crystal; symmetry; case; functional; remark; result; experiment
orthorhombic Sr₂YMnO₅; No. 36; -; r2SCAN+U; -; total magnetic moment per atom 0.00 μB per atom; -
orthorhombic Cd₂BeO₃; No. 36; O self-interstitial; DFT-HSE06; -; "trap level Et − Ev (0/+) 0.59 eV; donor ionization energy (0/+) 1.56 eV"; -
monoclinic InAs₂Se₆; No. 15; -; DFT-HSE06; -; computed E_gap 0.00 eV; -
chalcopyrite CuGaS₂; No. 122; -1% uniaxial strain parallel to [110]; HISS+SOC; -; atomic volume 18.6 Å³/atom; unstrained CuGaS2 (I-42d): volume = 18.75 Å³/atom (diffraction)
Ba3InS4Cl; I4/mcm; -; r2SCAN and r2SCAN+rVV10; -; highest polar LO phonon frequency 379 cm⁻¹; -
orthorhombic Ca₅Al₂Bi₆; No. 55; -; r2SCAN+rVV10; -; "rigidity modulus 23.4 GPa; tensile modulus 58.3 GPa; ν 0.25; mass density 6.31 g/cm³; incompressibility K 38.1 GPa; universal elastic anisotropy (AU) 0.07"; -
monoclinic Sc₂Ni₃Sn₂; No. 8; -; DFT-PBEsol; -; atomic volume 16.4 Å³/atom; -
1L BiOI/ZrSiSe interface; -; -; r2SCAN+rVV10 with HSE06 band edges; this method failed a lab check: a barrier's change between two contacts, against spectra; hole barrier height 1.943 eV; -